Crystal  Symmetry  System  Method  Remark  Result
Sc$_2$C  Fd$\bar{3}$m, cubic  -  r2SCAN  -  Sc–C nearest-neighbor distance 2.29 Å
CsTlGeS3  P-1  -  r²SCAN+rVV10  -  valence-band separation E$_{v1}$ − E$_{v2}$ 0.28 eV
PtBiSb  P2$_1$3, cubic  Mössbauer signal from 121Sb nuclei  r2SCAN  -  Sb IS vs. InSb -0.37 mm/s; quadrupole coupling eQV_zz at the Sb site -1.38 mm/s; electric field gradient (EFG) V$_{zz}$ at antimony nuclei 3.15 ×10²¹ V/m²; antimony electric field gradient (EFG) asymmetry parameter 0.00
YHf$_2$N$_3$(10$\bar{1}$1) surface  P$\bar{3}$m1, trigonal  Y termination above N and, on the other side, N termination above Hf, N and Hf  r2SCAN  -  surface energy averaged over both terminations 1.96 J/m^2; average isotropic surface stress (positive = tensile) 1.4 N/m
Na$_6$CdF$_8$  Fm$\bar{3}$m, cubic  -  r2SCAN  -  convex hull distance ΔE$_{hull}$ 29 meV atom⁻¹; cohesive energy 3.80 eV/atom; mass per unit volume 3.31 g/cc
SrMgGe$_2$O$_6$  C2/c, monoclinic  -  r²SCAN with spin–orbit coupling  -  VB spin splitting 0.00 meV; valence-band spin-splitting constant 0.00 eV Å; magnitude of the conduction-band spin splitting 0.00 meV; linear spin-splitting coefficient of the conduction band 0.00 eV Å
NbWMoMn  Imm2, orthorhombic  -  PBEsol  -  density of states within about 0.4 eV of the Fermi energy 0.583 states/eV per atom
Ba$_2$Pd$_6$ZnBi  C2/m, monoclinic  -  r2SCAN  -  enthalpy of formation -0.53 eV/atom
Yb(SeO$_3$)Cl  Pnma, orthorhombic  -  r2SCAN  -  cell volume per atom 17.9 Å^3/atom
PbCdSTe  R3m  -  r2SCAN  -  enthalpy of formation -0.53 eV/atom
NaLiCaI4  P2/m  -  PBEsol ΔSCF, scaled to measurement  -  estimated lowest 4f→5d absorption energy of Ce³⁺ 3.32 eV
HfMoPtS$_6$  P3m1, trigonal  -  PBEsol+DMFT  -  calculated E$_g$ 0.00 eV
La$_3$BiTe$_2$  P$\bar{3}$m1, trigonal  -  r²SCAN+rVV10  -  Re ε$_r$ at 633 nm wavelength 5.9; optical dielectric constant (imaginary part, 633 nm) 6.3
Ru$_2$GeAl  P4/mmm, tetragonal  same cell size and shape as Ru$_2$GeSn  PBEsol  -  in-plane ρ$_0$ × λ (⊥ c) 8.438 10⁻¹⁶ Ω m²; ρλ along the c-axis 9.801 10⁻¹⁶ Ω m²
L12 Fe3Ga  Pm-3m  dilute Cu solute  r2SCAN  it replaces Fe; with a chemical potential of -0.14 eV for the replaced atom  solution energy referenced to the solute's elemental chemical potential 0.28 eV
ordered In$_{0.8}$Ga$_{0.2}$Sn  Cmmm, orthorhombic  -  r2SCAN  -  single-crystal elastic constant C11 51.2 GPa; single-crystal elastic constant C12 49.3 GPa; single-crystal elastic constant C13 44.9 GPa; single-crystal elastic constant C22 49.9 GPa; single-crystal elastic constant C23 44.5 GPa; single-crystal elastic constant C33 47.5 GPa
MnBi$_2$Te$_4$  P$\bar{1}$, triclinic  neutral Mn vacancy (site 2 of 2), supercell of 28 atoms  optPBE-vdW  not the ground state  net spin magnetic moment per cell 13.01 μ_B; highest spin moment of any atom 4.101 μ_B
Y2NiGaGe5  Amm2  -  r2SCAN  -  Drude plasma frequency 4.23 eV; Fermi-surface rms average of v$_F$ 6.05 ×10⁵ m/s; resistivity–mean free path product (ρλ) 18.4 ×10⁻¹⁶ Ω m²; lowest Drude plasma frequency 1.91 eV; largest principal value of ω$_p$ 5.03 eV; product of bulk resistivity and mean free path (ρ$_{0λ}$) along the optimal axis 12.8 ×10⁻¹⁶ Ω m²
Ce$_2$H$_2$ICl$_3$  P3m1, trigonal  -  r²SCAN+rVV10  -  Ce–H nearest-neighbor distance 2.32 Å; Ce–Cl nearest-neighbor distance 2.89 Å; H–I nearest-neighbor distance 3.18 Å
LuGaO3  P63cm  -  r2SCAN  -  static k value 12.1
ZrPtGa$_5$  P4/mmm, tetragonal  -  r2SCAN  -  Zr 4d partial density of states at the Fermi level per eV per Zr atom 0.68; Pt 5d partial density of states at the Fermi level per eV per Pt atom 0.17; Ga 4s partial density of states at the Fermi level per eV per Ga atom 0.097; Ga 4p partial density of states at the Fermi level per eV per Ga atom 0.22
La4Rh3  I-43d  -  r2SCAN  -  pressure shift rate of the highest-frequency vibrational mode 1.7 cm-1/GPa; Grüneisen parameter γ$_i$ of the highest-wavenumber mode 0.80; minimum mode Grüneisen parameter for frequencies at or above 50 cm-1 0.6; B 61 GPa
Cs$_2$Cu$_3$ZrF$_{12}$  R$\bar{3}$m, rhombohedral  -  r²SCAN+U  -  μ_0M_s 0.039 T
Sn (100) on top of LaPO$_4$ (010) (monazite structure)  -  -  r²SCAN+rVV10 with HSE06 band edges  -  n-type Schottky barrier height 3.36 eV